compound & symmetry & system & theory & remark & result & measured \\
\hline
AsSe$_{2}$ & C2/m & ultrathin sheet, 3 monolayers & rVV10 & - & surface electron affinity (EA) 4.60 eV & - \\
ScZrPd$_{2}$Zn$_{2}$ & P$\bar{3}$m1 & - & r2SCAN & - & partial DOS of Sc 3d states at E$_{F}$ per eV and Sc atom 0.98; partial DOS of Zr 4d states at E$_{F}$ per eV and Zr atom 1.21; partial DOS of Pd 4d states at E$_{F}$ per eV and Pd atom 0.19; partial DOS of Zn 3d states at E$_{F}$ per eV and Zn atom 0.008 & - \\
Rh$_{2}$InGa$_{2}$ & P4/mbm & - & r2SCAN & - & Rh 4d orbital occupancy per atom 8.4; DOS-weighted average of E − E$_{F}$ over occupied Rh 4d states -2.87 eV; In 5s orbital occupancy per atom 1.1; DOS-weighted average of E − E$_{F}$ over occupied In 5s states -6.00 eV; In 5p orbital occupancy per atom 1.8; DOS-weighted average of E − E$_{F}$ over occupied In 5p states -4.73 eV & - \\
YPt$_{3}$(111)/YCu$_{5}$(0001) & - & - & r²SCAN+rVV10 & - & ideal work of separation (W$_{sep}$) 3.71 J/m2; shortest interatomic distance across the interface 2.61 Å; contact potential difference Φ(YPt$_{3}$) − Φ(YCu$_{5}$) 0.26 eV & - \\
Hf$_{2}$Pd$_{3}$ & C2/m & - & r2SCAN & - & real part of the relative permittivity at 633 nm 2.9; Im(ε) at 633 nm 11 & - \\
Al$_{2}$B$_{2}$P$_{3}$As & P3m1 & - & AM05 & - & density of states within about 0.2 eV of the Fermi energy 0.086 states/eV per atom & - \\
Sc$_{2}$O$_{2}$Se & P$\bar{3}$m1 & - & r2SCAN & - & cell length a 3.589 Å; c-axis length 6.463 Å; mass density 4.627 g cm⁻³; mean distance to the closest neighbouring atom 2.270 Å; shortest bond length from O to its first coordination sphere 2.134 Å; longest O bond length in the first coordination shell 2.136 Å & - \\
NbZn$_{2}$Ag & P4/mmm & at the lattice parameters of NbAu$_{2}$Ag & PBEsol & - & basal-plane resistivity scaling figure of merit (ρ$_{0λ}$) 10.62 10⁻¹⁶ Ω m²; ρ$_{0}$ × λ (∥ c) 15.95 10⁻¹⁶ Ω m² & - \\
RbMgP & P4/nmm & - & r²SCAN+rVV10 & - & E$_{hull}$ 0.0 meV/atom; cohesion energy 2.86 eV atom⁻¹; mass density 2.97 g cm⁻³ & - \\
r-boron monosulfide & - & - & HSE06+D3 & - & theoretical band gap E$_{g}$ 2.78 eV & band gap = 3.1 eV (rhombohedral layered r-BS, powder, 300 K, UV-visible absorption spectroscopy) \\
Al$_{10}$Si$_{2}$O$_{19}$ & Pm & - & r2SCAN & - & shear elastic modulus 69 GPa; E-modulus 176 GPa & - \\
CaFeSi2O6 & C2/c & (110) surface & r2SCAN & - & surface IP 3.85 eV & - \\
Ta–Ti–O glass (26.1 at.% Ta, 2.9 at.% Ti and 71 at.% O) & - & - & r²SCAN+rVV10 & a learned potential made the glass & harmonic heat capacity at 500 K 0.366 J g⁻¹ K⁻¹; harmonic heat capacity at 600 K 0.379 J g⁻¹ K⁻¹ & - \\
Hf2Ru2SiGe & P-6m2 & 2 + 2 superlattice & r²SCAN+SOC & - & theoretical band gap E$_{g}$ 0.00 eV & - \\
Rb$_{3}$AcSb$_{2}$Se$_{6}$ & C2/m & - & r²SCAN+rVV10 & - & theoretical E$_{g}$ (direct) 1.93 eV; theoretical band-gap energy (incl. SOC) 1.84 eV & - \\
CuGaSnSe$_{4}$ & I$\bar{4}$ & - & HSE06 + spin-orbit coupling & - & S$_{a}$ (undoped, 900 K) -458 uV/K; c-axis Seebeck coefficient α$_{c}$ (undoped, T = 900 K) -237 uV/K & - \\
Mo3NiB3 & Cmcm & (100) surface, ending in Mo3NiB3 over Mo3NiB3 & r2SCAN & - & azimuthally averaged tensile surface stress 2.4 N/m & - \\
Am$_{4}$Pd$_{3}$Cu & Pmm2 & - & r2SCAN & - & theoretical band-gap energy (incl. SOC) 0.00 eV & - \\
trigonal GeO$_{2}$(10$\bar{1}$0)/Ta$_{3}$N$_{5}$(001), coincidence cell 2 & - & - & r²SCAN+rVV10 & - & shortest interatomic distance across the interface 1.81 Å & - \\
L12 Pd3Sn & Pm-3m & Zn substituting for Sn, 1 in 8 & HSE06 & - & theoretical E$_{gap}$ (HOMO-LUMO) 0.000 eV & - \\
ordered Ba$_{0.5}$Sr$_{0.5}$O$_{2}$ & C2/m & - & r²SCAN+U ΔSCF, scaled to measurement & - & estimated lowest 4f→5d absorption energy of Ce³⁺ 3.07 eV & - \\
film of tetragonal YSi$_{2}$(001) on hexagonal MoS$_{2}$(0001) & - & - & r²SCAN+rVV10 with HSE06 band edges & this method failed a lab check: a barrier's change between two metals on one substrate & φ$_{Bn}$ 0.394 eV; φ$_{Bp}$ 1.05 eV & - \\
Rb$_{3}$LaAc$_{2}$Se$_{6}$ & C2/m & - & r²SCAN+rVV10 & - & enthalpy of formation -2.09 eV atom⁻¹ & - \\
ordered GaSb$_{0.75}$As$_{0.25}$ & I$\bar{4}$2m & - & r2SCAN & - & temperature coefficient of the valence band edge at room temperature (fixed lattice) 0.12 meV/K; zero-point shift ΔE$_{VBM}$ without lattice expansion 14 meV; electron–phonon renormalisation of the valence band maximum at room temperature with fixed lattice parameters 40 meV & - \\
BaCrPdAs$_{2}$ & I$\bar{4}$m2 & - & r²SCAN + spin-orbit coupling & - & MAE/V 0.59 MJ/m³; magneto-crystalline anisotropy energy E$_{MCA}$ 0.41 meV per magnetic atom & - \\
SiGe channel with an amorphous BeSiO$_{3}$ dielectric & - & - & r²SCAN with hybrid band edges & a learned potential made the glass; this method failed its lab check & conduction band offset (BeSiO$_{3}$ relative to SiGe) 3.663 eV; valence band offset (barrier for holes) 4.439 eV & - \\
La$_{2}$Pt & Pnnm & - & r2SCAN & - & mass density 7.62 g cm⁻³; cohesion energy 5.33 eV atom⁻¹; DOS at the Fermi level 0.929 per eV per atom & - \\
Sc$_{2}$AlCrO$_{6}$ & R3 & - & r²SCAN+U & - & volume 10.2 Å3/atom & - \\
cesium pertechnetate & Pnma & - & r²SCAN shifted to the HSE06 gap & - & long-wavelength refractive index 1.87; optical permittivity ε$_{opt}$ 3.49; n at 589 nm 1.92; birefringence in the long-wavelength limit 0.006; refractive-index anisotropy at 589 nm 0.007; Abbe coefficient 24 & - \\
Ca2RhAlO6 & C2/m & - & PBEsol & doubtful & volume 10.6 Å3/atom & - \\
La$_{2}$Ag$_{2}$O$_{2}$TeSe & P4mm & N$_{Se}$ & HSE06 & further charges may be stable & (0/-1) level relative to the valence band maximum 0.48 eV; (0/-1) level's depth below the conduction band minimum 1.56 eV & - \\
ilmenite-type manganese metastannate & - & - & r2SCAN & - & mass density 6.12 g cm⁻³; formation energy with respect to competing phases 33 meV/atom; cohesion energy 4.88 eV atom⁻¹ & - \\